{"formula": "a-Zr16.67Si16.67O66.67", "case": "Ti dopant on a Zr site, site average", "xc": "HSE06", "remark": "this method failed its lab check; a learned potential made the glass; only 1 of 6 sites gave a value", "U_eff (q = -1) [eV]": 0.78}
{"formula": "sodium barium molybdenum nitride NaBaMoN3", "sg": "C2/c, No. 15", "xc": "HSE06", "calculated Eg (direct) [eV]": 2.07, "calculated SOC-corrected band gap [eV]": 2.07}
{"formula": "intermetallic Y2Pt2Zn", "sg": "Immm, No. 71", "xc": "r2SCAN", "unscreened Drude plasma energy [eV]": 4.23, "lowest principal unscreened plasma frequency [eV]": 2.61, "lowest-energy plasmon [eV]": 12.71, "−ε′/ε″ (633 nm)": 0.33, "solar absorptance at zero transmittance [%]": 41, "visible light transmittance of a 10 nm film [%]": 35}
{"formula": "CsTbGeS4", "sg": "P21", "xc": "r²SCAN+rVV10 shifted to the HSE06 gap", "remark": "4f levels left out", "lowest photon energy with direct absorption coefficient α_dir ≥ 1 μm⁻¹ [eV]": 3.66, "calculated onset–gap separation (E_onset − E_gap) [eV]": 0.17, "lowest photon energy with direct absorption coefficient α_dir ≥ 10 μm⁻¹ [eV]": 4.16, "absorption coefficient at 589 nm from direct transitions [per μm]": 0.00, "ideal solar conversion efficiency of a 0.5 micron thick PV cell without phonon-assisted absorption [%]": 0.6}
{"formula": "intermetallic NiRh4Ir", "sg": "C2/c, No. 15", "xc": "r²SCAN + SOC", "orbital magnetic moment of nickel with spins along the b axis [μB]": 0.049}
{"formula": "intermetallic Ti2Ni2AlBi", "sg": "I-42d, No. 122", "xc": "r²SCAN shifted to the HSE06 gap + SOC", "long-wavelength limit of the optical refractive index n∞": 4.79, "ion-clamped dielectric constant": 22.9, "real refractive index (589 nm)": 4.56, "long-wavelength birefringence": 0.029, "birefringence (λ = 589 nm)": 0.450, "lowest photon energy with direct absorption coefficient α_dir ≥ 1 μm⁻¹ [eV]": 1.00}
{"formula": "wurtz-kesterite Li2ZnGeSe4", "case": "for T = 600 K", "xc": "r2SCAN", "lattice thermal conductivity along the a axis within a single 100 nm grain [W/m·K]": 1.5, "intragranular κ_lat along the b axis (grain size 100 nm) [W/m·K]": 1.3, "c-axis κph within one 100 nm crystallite [W/m·K]": 1.4}
{"formula": "Zr5SiSb2", "sg": "I4/mcm, No. 140", "xc": "r²SCAN+rVV10", "mean atomic volume [Å3/atom]": 20.8}
{"formula": "rocksaline MgMoN2", "xc": "r²SCAN + SOC", "spin-orbit-induced spin splitting in the valence band [meV]": 0.00, "valence-band spin-splitting coefficient α [eV Å]": 0.00, "spin splitting ΔCB [meV]": 0.00, "spin-splitting coefficient αCB [eV Å]": 0.00}
{"formula": "AlGeO3", "sg": "P-31m, No. 162", "xc": "Boltzmann equation in r²SCAN", "r2SCAN Boltzmann-transport lattice thermal conductivity anisotropy (highest/lowest direction) at 300 K": 1.53, "worst-direction phonon thermal conductivity kph at 300 K (Boltzmann transport, r2SCAN) [W/m·K]": 33.17, "r2SCAN average phonon linewidth-to-frequency ratio at 300 K [%]": 0.6, "average lattice thermal conductivity at 300 K from the Boltzmann transport equation with r2SCAN [W/m·K]": 44.82}
{"formula": "rubidium zinc phosphide RbZn4P3", "sg": "P4/mmm, No. 123", "xc": "G0W0 with the Wannier-Mott model (from r²SCAN)", "lowest zero-momentum exciton energy EX (G0W0/BSE) [eV]": 1.03}
{"formula": "rubidium manganese zirconium selenide Rb2MnZrSe4", "sg": "Fddd, No. 70", "xc": "r²SCAN+rVV10", "formation energy relative to the convex hull [meV per atom]": 78, "atomization energy per atom [eV per atom]": 4.10, "volumetric mass density [g cm⁻³]": 3.95}
{"formula": "lithium lanthanum plutonium nitride LiLaPu2N4", "sg": "Cmcm, No. 63", "xc": "HSE06", "calculated Eg (direct) [eV]": 0.29}
{"formula": "lithium barium arsenide LiBa2As2", "sg": "C2/m, No. 12", "xc": "HSE06", "calculated band gap [eV]": 1.18}
{"formula": "LaPd7Zn5", "sg": "Imm2", "xc": "r2SCAN", "Re εr at 633 nm wavelength": -3.4, "imaginary permittivity ε″ at 633 nm": 18}
{"formula": "SrZnF4", "sg": "I41/a", "case": "S on F's site", "xc": "r²SCAN with HSE06 band edges", "remark": "further charges may be stable", "(+3/+1) thermodynamic transition level above the valence band edge [eV]": 2.80, "(+3/+1) thermodynamic transition level below the conduction band edge [eV]": 4.80, "(+1/0) thermodynamic transition level above the valence band edge [eV]": 3.20, "donor ionization energy (+1/0) [eV]": 4.40, "acceptor ionization energy (0/−1) [eV]": 3.73, "(0/−1) thermodynamic transition level below the conduction band edge [eV]": 3.87}
{"formula": "CrTa2O5N", "sg": "P1, No. 1", "xc": "r²SCAN+U", "distance between the nearest tantalum and nitrogen atoms [Å]": 1.90, "distance between the nearest tantalum and oxygen atoms [Å]": 1.94, "distance between the nearest chromium and oxygen atoms [Å]": 1.99, "distance between the nearest chromium and nitrogen atoms [Å]": 2.00}
{"formula": "TiCo2B4", "sg": "Immm", "case": "(011) surface, ending in Co over B and, on the other side, ending in Ti over Co", "xc": "r2SCAN", "mean specific surface energy [J m⁻²]": 3.73, "isotropic part of the mean tensile surface stress [N/m]": 1.3}
{"formula": "InAsTe3", "sg": "P21/m, No. 11", "xc": "r²SCAN + SOC", "remark": "The undoped crystal's own electrons and holes change the coefficient by 10 μV/K or more up to 10²⁰ per cm³ at 300 K, up to 10²¹ at 600 K and up to 10²¹ at 900 K, and the second set's often at heavier doping and lower temperature too. Those values, of which some even have their sign reversed, hang on the overlap, and on giving electrons and holes the same relaxation time. r2SCAN can close a real gap. HSE06 gives these bands a gap of 0.09 eV", "σ/τ in the direction of maximum conductivity at zero doping and T = 300 K [×10¹⁸ per Ω m s]": 6.0, "σ/τ in the direction of maximum conductivity at zero doping and T = 600 K [×10¹⁸ per Ω m s]": 12, "σ/τ in the direction of maximum conductivity at zero doping and T = 900 K [×10¹⁸ per Ω m s]": 22, "undoped electrical conductivity over relaxation time along the second principal axis at 300 K [×10¹⁸ per Ω m s]": 4.3, "undoped electrical conductivity over relaxation time along the second principal axis at 600 K [×10¹⁸ per Ω m s]": 8.1, "undoped electrical conductivity over relaxation time along the second principal axis at 900 K [×10¹⁸ per Ω m s]": 14}
{"formula": "silver tantalum fluoride Ag3TaF8", "sg": "C222, No. 21", "xc": "HSE06", "calculated band gap [eV]": 3.40}
{"formula": "MgCrH6", "sg": "R-3", "xc": "PBEsol", "volumetric mass density [g cm⁻³]": 2.772, "mean nearest-neighbour (NN) spacing [Å]": 1.752, "lattice constant c [Å]": 7.202, "mean bond length between the H site and its 2 nearest neighbours [Å]": 1.711}
{"formula": "rubidium lanthanum magnesium selenide RbLaMgSe3", "sg": "Cmcm, No. 63", "xc": "HSE06", "calculated Eg (direct) [eV]": 3.47, "calculated SOC-corrected band gap [eV]": 3.22, "calculated minimum vertical band gap in the presence of SOC [eV]": 3.34}
{"formula": "lithium neodymium germanide Li8Nd7Ge10", "sg": "Cmmm, No. 65", "xc": "r2SCAN", "Nd 5d PDOS per atom integrated over occupied states": 2.2, "Nd 5d-band center vs. EF (occupied states) [eV]": -1.97, "Ge 4s PDOS per atom integrated over occupied states": 1.4, "Ge 4s-band center vs. EF (occupied states) [eV]": -8.11, "Ge 4p PDOS per atom integrated over occupied states": 3.2, "Ge 4p-band center vs. EF (occupied states) [eV]": -1.96}
{"formula": "Mn2Ga2Sn", "sg": "C2/m", "xc": "r2SCAN", "Vzz(Mn) [×10²¹ V/m²]": 2.09, "EFG asymmetry (Mn)": 0.72, "Mn NQCC (absolute value) [MHz]": 16.6, "Mn NQR frequency ν_NQR (highest line) [MHz]": 4.62, "Vzz(Ga) [×10²¹ V/m²]": -9.90, "EFG asymmetry (Ga)": 0.14}
{"formula": "intermetallic SrAg5Al2", "sg": "Immm, No. 71", "xc": "r2SCAN", "Vzz(Sr) [×10²¹ V/m²]": -3.53, "EFG asymmetry (Sr)": 0.34, "Sr NQCC (absolute value) [MHz]": 26.1, "Sr NQR frequency ν_NQR (highest line) [MHz]": 4.30, "Vzz(Al) [×10²¹ V/m²]": -1.94, "EFG asymmetry (Al)": 0.93}
{"formula": "Ba2AuCu", "sg": "R3m", "xc": "optB88-vdW", "elastic stiffness constant C13 [GPa]": 9.66, "elastic stiffness constant C33 [GPa]": 23.87, "elastic stiffness constant C44 [GPa]": 5.10, "Poisson's ratio νH in the Hill approximation": 0.312, "polycrystalline longitudinal sound velocity [km s⁻¹]": 2.309, "aggregate shear-wave velocity VS [km s⁻¹]": 1.206}
{"formula": "CuScZrSe4", "sg": "Imma", "xc": "HSE06 + SOC", "intrinsic Scc(300 K) [μV/K]": -97, "intrinsic Scc(600 K) [μV/K]": -1, "intrinsic Scc(900 K) [μV/K]": 45}
{"formula": "Mg4ZnSSeTe3", "sg": "Cm", "xc": "HSE06", "enthalpy of formation [eV per atom]": -1.07}
{"formula": "BiNbO4 (bismuth orthoniobate)", "sg": "Cmc21, No. 36", "case": "+2% [010] uniaxial strain", "xc": "HSE06", "calculated Eg^dir [eV]": 3.926, "experiment": "unstrained BiNbO4 (P-1): band gap = 3.36 eV (powder, diffuse reflectance)"}
{"formula": "Bi3TeCl7", "sg": "P3m1, No. 156", "xc": "r²SCAN shifted to the HSE06 gap + SOC", "calculated onset–gap separation (E_onset − E_gap) [eV]": 0.39, "lowest photon energy with direct absorption coefficient α_dir ≥ 10 μm⁻¹ [eV]": 2.54, "absorption coefficient at 589 nm from direct transitions [per μm]": 0.00, "ideal solar conversion efficiency of a 0.5 micron thick PV cell without phonon-assisted absorption [%]": 9.9}
{"formula": "Cu3Au-type Mn3Ge", "xc": "r2SCAN", "ε2 at 3 eV excluding the intraband (Drude) term": 12, "ε2 at 5 eV excluding the intraband (Drude) term": 9.5}
{"formula": "YZrRh", "sg": "Pmmn", "xc": "r2SCAN", "Vzz(Y) [×10²¹ V/m²]": -4.20, "EFG asymmetry (Y)": 0.21, "Vzz(Zr) [×10²¹ V/m²]": 4.92, "EFG asymmetry (Zr)": 0.10, "Zr NQCC (absolute value) [MHz]": 20.9, "Zr NQR frequency ν_NQR (highest line) [MHz]": 6.27}